Reported measurements

compound	unit cell volume (measured)
LiRhF6 (R-3, hexagonal axes, 24 atoms per cell, 299 K, synchrotron powder XRD)	295.9 Å³, or 12.33 Å³ per atom
AgCN (R3m, hexagonal axes, 9 atoms per cell, 295 K)	163.4 Å³, or 18.16 Å³ per atom
Ca2CuBr2O2 (I4/mmm, 14 atoms per cell, diffraction)	259.2 Å³, or 18.52 Å³ per atom
CeHg (Pm-3m, 2 atoms per cell, diffraction)	55.22 Å³, or 27.61 Å³ per atom
Mo2GaC (P63/mmc, Z = 2, powder)	103.4 Å³, or 12.93 Å³ per atom
EuZn2As2 (trigonal, P-3m1, 5 atoms per cell, 300 K, powder XRD)	110.4 Å³, or 22.08 Å³ per atom
FeGe (P6/mmm, Z = 3, single crystal, 293 K, single-crystal X-ray diffraction)	87.64 Å³, or 14.61 Å³ per atom
Rb2LiFeF6 (R-3m, hexagonal axes, 60 atoms per cell, structure refinement)	862 Å³, or 14.37 Å³ per atom